Calculated properties

## Fe9Si (P4/mmm), double counting: fixed, bands: pbesol, kelvin: 600
PBEsol+DMFT at 600 K with a fixed double counting, paramagnetic results
paramagnetic DMFT band gap: 0.0 eV
largest screened local moment along one axis from paramagnetic DMFT: 2.17 μ_B
largest unscreened (instantaneous) local moment along one axis within DMFT: 2.53 μ_B

## Bi3Co (P-3), double counting: fixed, bands: r2scan, kelvin: 600
r2SCAN+DMFT at 600 K with a fixed double counting, paramagnetic results
paramagnetic DMFT band gap: 0.0 eV
largest screened local moment along one axis from paramagnetic DMFT: 0.59 μ_B
largest unscreened (instantaneous) local moment along one axis within DMFT: 1.55 μ_B
measured: Bi3Co (Pnma): band gap 0 eV (a metal, no gap)

## In2CuNiCo2Ti2 (P4/nmm), double counting: fixed, bands: r2scan, kelvin: 600
r2SCAN+DMFT at 600 K with a fixed double counting, paramagnetic results
paramagnetic DMFT band gap: 0.0 eV
largest screened local moment along one axis from paramagnetic DMFT: 0.48 μ_B
largest unscreened (instantaneous) local moment along one axis within DMFT: 1.59 μ_B

## Co7Mn (Im-3m), double counting: fixed, bands: pbesol, kelvin: 600
PBEsol+DMFT at 600 K with a fixed double counting, paramagnetic results
paramagnetic DMFT band gap: 0.0 eV
largest screened local moment along one axis from paramagnetic DMFT: 3.32 μ_B
largest unscreened (instantaneous) local moment along one axis within DMFT: 3.53 μ_B

## AlMn6V3Si2 (Immm), double counting: fixed, bands: pbesol, kelvin: 600
PBEsol+DMFT at 600 K with a fixed double counting, paramagnetic results
paramagnetic DMFT band gap: 0.0 eV
mass renormalisation factor within DMFT: 2.10
DMFT-calculated electronic heat capacity coefficient per f.u.: 66.4 mJ/(mol K²)
largest screened local moment along one axis from paramagnetic DMFT: 1.00 μ_B
largest unscreened (instantaneous) local moment along one axis within DMFT: 2.26 μ_B

## Mn3Ga2Si4 (Cmcm), double counting: fixed, bands: pbesol, kelvin: 600
PBEsol+DMFT at 600 K with a fixed double counting, paramagnetic results
paramagnetic DMFT band gap: 0.0 eV
mass renormalisation factor within DMFT: 1.68
DMFT-calculated electronic heat capacity coefficient per f.u.: 15.8 mJ/(mol K²)
largest screened local moment along one axis from paramagnetic DMFT: 0.40 μ_B
largest unscreened (instantaneous) local moment along one axis within DMFT: 1.87 μ_B

## TaMn3 (P3m1)
PBEsol+DMFT at 600 K with a fixed double counting, paramagnetic results
paramagnetic DMFT band gap: 0.0 eV
largest unscreened (instantaneous) local moment along one axis within DMFT: 3.68 μ_B
largest screened local moment along one axis from paramagnetic DMFT: 3.50 μ_B

## MnHf4Sb2 (I4/mcm)
r2SCAN+DMFT at 600 K with a fixed double counting, paramagnetic results
paramagnetic DMFT band gap: 0.0 eV
mass renormalisation factor within DMFT: 1.20
DMFT-calculated electronic heat capacity coefficient per f.u.: 24.6 mJ/(mol K²)
largest unscreened (instantaneous) local moment along one axis within DMFT: 2.00 μ_B
largest screened local moment along one axis from paramagnetic DMFT: 0.45 μ_B